Computed values

With r²SCAN+U, we obtain for HfCoF6 in P-1 a calculated minimum direct band gap of 4.07 eV.

With optB88-vdW, we obtain for Cu2La in P6/mmm (remark: without LO-TO splitting) a highest-frequency Γ mode without LO–TO splitting of 191 cm-1.

With r²SCAN+rVV10, we obtain for ZnMnLi2P2 in P4/nmm a volume of 16.1 Å³ per atom.

With r2SCAN meta-GGA, we obtain for NiTb2N2 in I4/mmm a volume of 14.4 Å³ per atom.

Calculations on RbVF3 in R-3m with r²SCAN+U yield a formation enthalpy of -3.04 eV per atom.

With r2SCAN meta-GGA, we obtain for a (0001) film of Pb (about 15 Å thick, with Ge for the outermost Pb) a density of states N(E) averaged over approximately EF ± 0.2 eV of 0.530 states/eV per atom.

Calculations on Pb2SnIF5 in Cm with r²SCAN+rVV10 yield a frequency of the lowest Γ-point optical mode of 38 cm-1, a highest optical phonon frequency for q → 0 including the nonanalytic term of 396 cm-1 and a lowest principal value of static εr of 15.95.

With DFT (PBE), we obtain for ordered ZnS0.5Se0.5 in R3m a frequency of the lowest Γ-point optical mode (negative values denote imaginary frequencies) of 61.89 cm-1, a mean clamped-ion dielectric constant of 6.609 and a directionally averaged long-wavelength refractive index of 2.571.

Calculations on YNiSb in F-43m (+2.4% biaxial strain in the (001) plane) with DFT (PBE) yield a volume of 22.4 Å³ per atom. Experimentally, unstrained YNiSb (F-43m) has a volume of 20.96 Å³/atom (diffraction).

Calculations on Rh3BeH in P4/mmm with r2SCAN meta-GGA yield an electrical resistivity of a square nanowire 8 nm wide at 300 K (r2SCAN) of 21.7 μΩ cm.

With r2SCAN meta-GGA, we obtain for half-Heusler BiCoZr a net spin moment of 0.00 μ_B/atom.

Calculations on TiHfN in Cmmm with DFT (PBEsol) (remark: without LO-TO splitting) yield a highest-frequency Γ mode without LO–TO splitting of 613 cm-1.

Calculations on Sc11Er5O24 in P-1 with DFT (PBEsol) yield a static dielectric constant of 16.7.

Calculations on a sheet of HfTaSe4 in P2/m (1 layer) with PBE+D3(BJ) yield a cleavage energy of 0.54 J/m2.

With DFT (PBE), we obtain for ferroelectric NaNO2 a ρ_calc of 2.04 g cm⁻³, a ΔE vs. competing phases of 10 meV per atom and a cohesive energy Ec of 4.03 eV per atom. In experiments on it, the density is 2.168 g/cm³ (β, 298 K).

Calculations on 2H-SnS2 in P-3m1 (at 3 GPa) with DFT-LDA yield a frequency of the lowest Γ-point optical mode (negative values denote imaginary frequencies) of 214.0 cm-1.